| formula | conventional cell volume, experimental |
|---|---|
| PbO2 (rutile, P42/mnm, 6 atoms per cell) | 82.82 Å³, or 13.80 Å³ per atom |
| Ba2MnTeO6 (Fm-3m, 40 atoms per cell, 100 K, neutron powder diffraction) | 553.5 Å³, or 13.84 Å³ per atom |